First-principles data

## Ca3BrCl5 (space group Cmmm)
r²SCAN+rVV10 results
electron band mass: 0.92 mₑ

## LiAgLuBiTe4 (space group P2/m, No. 10)
HLE16 results
electron band mass: 0.19 mₑ

## Bi2O2Se (space group I4/mmm, No. 139), -1.5% [100] uniaxial strain
DFT (r2SCAN) results
remark: doubtful: the result may have an error that comes from the set-up or the analysis
electron band mass: 0.19 mₑ
expt.: unstrained Bi2O2Se (I4/mmm): electron mass 0.37 m_e (along c)

## Na4Ga3Si3O12Br (space group P-43n)
DFT (r2SCAN) results
electron band mass: 0.47 mₑ

## MgIn2ZrN4 (space group I-42m, No. 121)
r²SCAN+D3(BJ)-ATM results
electron band mass: 0.33 mₑ

## Sr4(CN2)N2 (space group Pnma, No. 62)
DFT (r2SCAN) results
electron band mass: 0.48 mₑ

## Cd3S2Se (space group R3m, No. 160)
r²SCAN+SOC results
electron band mass: 0.13 mₑ

## LaInS2 (space group R-3m, No. 166)
DFT (PBEsol) results
electron band mass: 1.18 mₑ

## Sr3Cr2ZrO9 (space group C2, No. 5)
r²SCAN+U results
electron band mass: 21.00 mₑ

## KLiMnBr4 (space group P21/m)
r²SCAN+U+rVV10 results
electron band mass: 0.62 mₑ

## C10H8Br2CdI2N2 (space group P21/c, No. 14)
r²SCAN+rVV10 results
electron band mass: 8.30 mₑ

## In2Si2O7 (space group C2/m), -1.5% biaxial strain in the (010) plane
hybrid DFT (HSE06) results
electron band mass: 0.38 mₑ

## C18H10Cl2O2S2 (space group P-1, No. 2)
r²SCAN+rVV10 results
electron band mass: 10.00 mₑ

## C16H4F6P2O2 (space group P-1, No. 2)
r²SCAN+rVV10 results
electron band mass: 3.20 mₑ

## Cs6OSe2 (space group P-3m1, No. 164), external pressure of 1 GPa
hybrid DFT (HSE06) results
electron band mass: 0.34 mₑ

## Ag3TeSe3Cl (space group R3m, No. 160)
r²SCAN+rVV10 results
electron band mass: 0.50 mₑ

## PbC2O4 (space group C2/c, No. 15), biaxially strained by +1.6% in the (010) plane
r²SCAN+rVV10 results
remark: doubtful
electron band mass: 3.23 mₑ

## ordered Cs0.5Na1.5S (space group P-4m2, No. 115)
DFT (PBEsol) results
electron band mass: 0.30 mₑ

## KBaSb (space group P-62m, No. 189)
AM05 results
electron band mass: 0.16 mₑ

## FrRb4Br5 (space group Immm, No. 71)
r²SCAN+rVV10 results
electron band mass: 0.38 mₑ

## Au3Sc3S3Te2Se (space group Cm, No. 8)
DFT (r2SCAN) results
electron band mass: 0.51 mₑ

## chalcopyrite AgTlSe2 (space group I-42d, No. 122)
HISS results
electron band mass: 0.05 mₑ

## Al2SiTe (space group I-42d, No. 122)
DFT (LDA) results
remark: doubtful
electron band mass: 0.33 mₑ

## BeCdGeO4 (space group I-4, No. 82)
TM results
electron band mass: 0.31 mₑ

## Pb2Bi2STe4 (space group R3m, No. 160)
DFT (LDA) results
electron band mass: 0.18 mₑ

## PbMgC2O6 (space group R-3, No. 148)
BLYP results
remark: doubtful
electron band mass: 1.35 mₑ

## ordered Mg0.25Cd0.75S (space group P-43m, No. 215)
r²SCAN+rVV10 results
electron band mass: 0.21 mₑ

## K2Zn2Te2S (space group C2/m, No. 12)
r²SCAN+rVV10 results
electron band mass: 0.34 mₑ

## C16H14O4S (space group P-1, No. 2)
r²SCAN+rVV10 results
electron band mass: 29.00 mₑ

## Sm7VO4Se8 (space group Pbam, No. 55)
DFT (r2SCAN) results
electron band mass: 13.00 mₑ

## CdClF (space group R-3m, No. 166)
r²SCAN+rVV10, without spin-orbit coupling, over all directions results
electron band mass: 0.41 mₑ

## ordered Zn0.5Cd0.5SnO3 (space group R3, No. 146)
DFT (r2SCAN) results
electron band mass: 0.20 mₑ